Calculated properties

BaSnSeS (P63mc) by r2SCAN+rVV10 => Sn–S nearest-neighbor distance 2.47 Å, Sn–Se nearest-neighbor distance 2.95 Å, Ba–S nearest-neighbor distance 3.04 Å
EuI2 (Pbca) by r2SCAN+rVV10 => formation energy -1.9 eV atom⁻¹ [observed: EuI2 (P21/c): formation enthalpy = -574.6 kJ/mol (298 K, Knudsen effusion)]
Al3HfNi12 (P4/mmm) by r2SCAN => intraband plasma frequency 2.85 eV, vF,rms 2.52 ×10⁵ m/s, electrical resistivity times electron MFP 19.7 ×10⁻¹⁶ Ω m², minimum plasma frequency 2.15 eV, largest intraband plasma frequency 3.14 eV, figure of merit ρλ along the optimal transport axis 16.2 ×10⁻¹⁶ Ω m²
B2PdRh2 (Cc) by r2SCAN => modulus of rigidity (G) 60.1 GPa, modulus of elasticity in tension 165 GPa, Poisson's coefficient ν 0.37, calculated density 9.77 g/cm³, bulk modulus B 213 GPa, A^U 1.1